Calculated properties

With PBEsol+DMFT, we obtain for Ni3C (nickel carbide) (space group No. 182) an electronic heat capacity coefficient γ of 7.404 mJ/(mol K²).
With r2SCAN, we obtain for Hf2NiSi3 (space group No. 69) an energy above hull of 80 meV/atom, a cohesive energy of 5.91 eV/atom, a states at Fermi level of 0.17 per eV per atom, an unenhanced Sommerfeld coefficient of 2.46 mJ/(mol K²), a density of 9.00 g/cm³ and a formation energy with spin-orbit coupling of -0.677 eV/atom.
Calculations on Nb2CuC (space group No. 194) with r2SCAN yield an energy above hull of 200 meV/atom, a cohesive energy of 6.34 eV/atom, a states at Fermi level of 0.64 per eV per atom, an unenhanced Sommerfeld coefficient of 6.08 mJ/(mol K²) and a density of 7.77 g/cm³.
With r2SCAN, we obtain for Gd2CBr (space group No. 194) a vibrational entropy (50 K) of 16.4 J/(mol K), a vibrational entropy (100 K) of 50.8 J/(mol K), a vibrational entropy (200 K) of 102.4 J/(mol K), a vibrational entropy (298 K) of 137.6 J/(mol K), a vibrational entropy (600 K) of 204.4 J/(mol K) and a vibrational entropy (1000 K) of 254.8 J/(mol K).
Calculations on full-Heusler Fe2NbAl (space group No. 225) with r2SCAN yield a vibrational entropy (50 K) of 2.0 J/(mol K), a vibrational entropy (100 K) of 15.6 J/(mol K), a vibrational entropy (200 K) of 54.8 J/(mol K), a vibrational entropy (298 K) of 87.2 J/(mol K), a vibrational entropy (600 K) of 152.0 J/(mol K) and a vibrational entropy (1000 K) of 201.6 J/(mol K).
Calculations on SrPdAs (space group No. 194) with r2SCAN yield a vibrational entropy (50 K) of 18.9 J/(mol K), a vibrational entropy (100 K) of 51.6 J/(mol K), a vibrational entropy (200 K) of 96.6 J/(mol K), a vibrational entropy (298 K) of 125.1 J/(mol K), a vibrational entropy (600 K) of 176.4 J/(mol K) and a vibrational entropy (1000 K) of 214.5 J/(mol K).
With PBEsol+DMFT, we obtain for FeIr3 (space group No. 221) an electronic heat capacity coefficient γ of 14.656 mJ/(mol K²).
Calculations on V2MnCo9 (space group No. 123) with r2SCAN yield an energy above hull of 91 meV/atom, a cohesive energy of 4.60 eV/atom, a states at Fermi level of 0.85 per eV per atom, an unenhanced Sommerfeld coefficient of 24.1 mJ/(mol K²) and a density of 8.49 g/cm³.
With PBEsol+DMFT, we obtain for BaRu2Ge2 (space group Fddd) (-1.5% biaxial strain in the (010) plane) an electronic heat capacity coefficient γ of 3.910 mJ/(mol K²).
Calculations on FeCuGa2 (space group No. 123) with PBEsol+DMFT yield an electronic heat capacity coefficient γ of 24.752 mJ/(mol K²).
Calculations on CaHgF4 (space group P4/mmm) with PBEsol yield a mean linear thermal expansion coefficient at 300 K of 20.49 10⁻⁶/K, a mean Grüneisen parameter at 300 K of 2.113, a heat capacity at constant pressure at 300 K of 140.88 J/(mol K) and an entropy at 298.15 K of 172.02 J/(mol K).
With r2SCAN, quasi-harmonic to first order, at constant pressure, with the electrons' part, if any, we obtain for CoTaO4 (space group No. 113) a heat capacity at constant pressure at 300 K by r2SCAN of 107.4 J/(mol K).
Calculations on zinc-blende CdSe (space group F-43m) with r2SCAN+rVV10 yield a volume at 300 K of 28.49 Å³/atom, a density at 300 K of 5.58 g/cm³, a static bulk modulus of 54 GPa, a bulk modulus at 0 K of 54 GPa, a bulk modulus at 300 K of 53 GPa and a heat capacity at constant pressure at 300 K of 48.2 J/(mol K). In the lab, it shows a density of 5.66 g/cm³ (zinc blende). In the lab, CdSe (P63mc) shows a volume of 28.05 Å³/atom (diffraction), a bulk modulus of 55 GPa and a heat capacity of 48.8 J/(mol K) (300 K).
With r2SCAN, harmonic, at constant volume, we obtain for zircon-type scandium arsenate (ScAsO4) a harmonic heat capacity at 298 K by r2SCAN of 107.4 J/(mol K).
With r2SCAN, we obtain for Mg2PtGa2 (space group C2/m) an energy above hull of 51 meV/atom, a cohesive energy of 3.48 eV/atom, a states at Fermi level of 0.32 per eV per atom, an unenhanced Sommerfeld coefficient of 3.80 mJ/(mol K²), a density of 6.96 g/cm³ and a formation energy with spin-orbit coupling of -0.515 eV/atom.
Calculations on Ga2CrSbO8 (space group No. 65) with r2SCAN+U yield a vibrational entropy (50 K) of 7 J/(mol K), a vibrational entropy (100 K) of 37 J/(mol K), a vibrational entropy (200 K) of 116 J/(mol K), a vibrational entropy (298 K) of 193 J/(mol K), a vibrational entropy (600 K) of 367 J/(mol K) and a vibrational entropy (1000 K) of 511 J/(mol K).